Simulation summary

Crystal	Symmetry	Case	Method	Remark	Result	measured
hafnon (HfSiO4)	-	+0.5% [001] uniaxial strain	HSE06 hybrid DFT	-	mean transverse strain -0.153 %	-
CuC2N3	Cmcm	holes	r2SCAN + spin-orbit coupling	-	highest power factor over relaxation time (300 K) 43 ×10¹⁰ W/(m K² s); highest power factor over relaxation time (600 K) 69 ×10¹⁰ W/(m K² s); highest power factor over relaxation time (900 K) 76 ×10¹⁰ W/(m K² s)	-
ordered PtSb0.5As0.5	#156	-	r2SCAN meta-GGA	metallic, and in good metals electrons carry most of the heat	bulk over shear modulus 4.63; longitudinal sound speed 3.59 km/s; transverse sound speed 1.47 km/s; mean sound speed 1.67 km/s; Debye temperature 179 K; minimum lattice thermal conductivity 0.47 W/(m K)	-
orthorhombic GeS2	Fdd2	S vacancy, site 16b at 0.06 0.37 0.82	HSE06 hybrid DFT	-	transition level above valence band (+2/0) 1.03 eV; transition level below conduction band (+2/0) 2.49 eV; transition level above valence band (0/-1) 2.55 eV; transition level below conduction band (0/-1) 0.97 eV; transition level above valence band (-1/-2) 2.81 eV; transition level below conduction band (-1/-2) 0.71 eV	-
HfTi6In5	Immm	-	r2SCAN meta-GGA	-	states at the Fermi level per eV per atom of its element (Hf 5d) 0.97; states at the Fermi level per eV per atom of its element (Ti 3d) 0.93; states at the Fermi level per eV per atom of its element (In 5s) 0.013; states at the Fermi level per eV per atom of its element (In 5p) 0.18	-
θ-Al2O3	C2/m	-	HSE06+BSE	-	binding energy of the lowest direct exciton 0.546 eV; energy of the lowest bright exciton 6.303 eV; refractive index at 589 nm with excitons 1.774	Al2O3 (R-3c): exciton binding = 0.13 eV (from a model of the critical points, by vacuum ultraviolet spectroscopy); Al2O3 (sapphire, R-3c): refractive index = 1.762 (mean index)
K3GaTe3	#14	-	r2SCAN+rVV10	-	elastic constant (C46) -3.9 GPa	-
K2SeCl4	I4/mmm	-	r2SCAN+rVV10	-	mean electron mass 0.84 m_e	-
MgZnSi2As4	#82	-	r2SCAN shifted to the HSE06 gap	-	calculated onset above band gap 0.28 eV; onset of direct absorption at 10 per μm 2.71 eV; direct absorption at 589 nm 1.1 per μm; efficiency of an ideal solar cell 0.5 μm thick by direct absorption 18.6 %	-
bixbyite In2O3	-	migration of the indium vacancy, -3 charge state	CCSD(T) embedded in RPA+	not checked against measurements	migration barrier (one hop, over the shortest distance, 3.36 Å) 2.34 eV	-
CuClF2	#2	-	HSE06 hybrid DFT	-	calculated least direct gap 3.01 eV	-
Cs4HCl2Br	#10	neutral cesium vacancy (next to 1 Br, 3 Cl and 2 H), supercell of 32 atoms	DFT (PBEsol)	-	net spin moment of the cell 1 μB; largest spin moment on one atom 0.269 μB	-
Nb2Ir2InBi	I-42d	-	r2SCAN meta-GGA	-	bulk over shear modulus 2.69; longitudinal sound speed 4.61 km/s; transverse sound speed 2.30 km/s; mean sound speed 2.58 km/s; Debye temperature 281 K; minimum lattice thermal conductivity 0.69 W/(m K)	-
CsBiSiS4	#14	-	r2SCAN and r2SCAN+rVV10	-	electronic permittivity 5.23; ionic permittivity 11.7; refractive index 2.29; birefringence 0.425; reflectance below the gap 0.153; electronic polarisability 27.3 Å³ per formula unit	-
Sr3GaAlGe2	#44	-	r2SCAN meta-GGA	-	elastic constant (C44) 28.1 GPa; elastic constant (C55) 30.9 GPa; elastic constant (C66) 36.9 GPa	-
TiTa4N6	P6322	-	r2SCAN, with independent particles	-	film's extinction coefficient k at 248 nm 1.63; film's refractive index n at 248 nm 2.78	-
Pd3Pt2Au2	#2	-	r2SCAN meta-GGA	-	sizes of spin moments (with spin-orbit coupling, Pd) 0.00 μB; sizes of spin moments (with spin-orbit coupling, Pt) 0.00 μB; net spin moment (with spin-orbit coupling) 0.00 μB per formula unit	-
R-3m RbTmS2(10-14) on Cmm2 V2MoO8(010)	-	-	r2SCAN+rVV10	-	work of separation 1.04 J/m²; shortest distance across 2.31 Å; interface dipole -1.88 eV	-
EuHg2In	#225	-	r2SCAN meta-GGA	-	unscreened plasma energy of free electrons 5.26 eV; least unscreened plasma energy over polarisations 5.16 eV; lowest plasmon 9.56 eV; plasmonic quality −ε1/ε2 at 633 nm 1.5; sunlight absorbed by an opaque piece 27 %; daylight through a 10 nm film 37 %	-
F-43m BN(100)/Pa-3 RuSe2(100) interface	-	-	r2SCAN+rVV10 with HSE06 band edges	-	valence offset (film less substrate) -0.340 eV; conduction offset (film less substrate) 4.23 eV	-
Zn2InN	#26	-	r2SCAN meta-GGA	-	energy of formation 0.00 eV/atom	-
Pnnm FeSe2(101) on P21/c As2Se3(010)	-	-	r2SCAN+rVV10	-	work of separation 0.38 J/m²; shortest distance across 2.77 Å; interface dipole 0.13 eV	-
SrZnSi	#194	-	r2SCAN meta-GGA	-	energy of formation -0.51 eV/atom	-
SbNS2Cl6	#71	-	r2SCAN+rVV10	-	mean electron mass 0.62 m_e	-
YMgInS4	#74	fluorine incorporated on the sulfur sublattice, 8i, frac. coords. 0.24 0.25 0.01, growth conditions minimizing the defect's E_form	r2SCAN with HSE06 band edges	-	formation energy with Fermi level in mid gap 0.16 eV	-
AgIO3	#160	-	HSE06 hybrid DFT	-	calculated smallest direct gap 3.316 eV	AgIO3 (Pca21): band gap = 3.4 eV (approximate value)
LaCu6Si2	#123	-	r2SCAN meta-GGA	-	elastic constant (C11) 221 GPa; elastic constant (C12) 48.9 GPa; elastic constant (C13) 98.1 GPa; elastic constant (C33) 189 GPa; elastic constant (C44) 78.2 GPa; elastic constant (C66) 35.6 GPa	-
KPbBr3	Cmcm	-	HSE06 hybrid DFT	-	calculated band gap 3.60 eV	-
La2Ir2Pt2P3	#119	-	r2SCAN meta-GGA	-	shear modulus 76.6 GPa; Young's modulus 199 GPa; Poisson ratio 0.30; density 11.5 g/cm³; hydrostatic bulk modulus 166 GPa; universal anisotropy index 0.06	-
NiPt	#8	-	r2SCAN meta-GGA	-	bulk modulus 218 GPa	-
K4Re2OCl10	I4/mmm	-	r2SCAN+rVV10	-	shear modulus 11.6 GPa; Young's modulus 29.2 GPa; Poisson ratio 0.26; density 3.51 g/cm³; hydrostatic bulk modulus 20.5 GPa; universal anisotropy index 0.46	-
AgGaGeSe4	I-4	at 600 K	r2SCAN+rVV10	-	lattice thermal conductivity within one 100 nm grain (a) 0.80 W/(m K); lattice thermal conductivity within one 100 nm grain (b) 0.80 W/(m K); lattice thermal conductivity within one 100 nm grain (c) 0.85 W/(m K)	-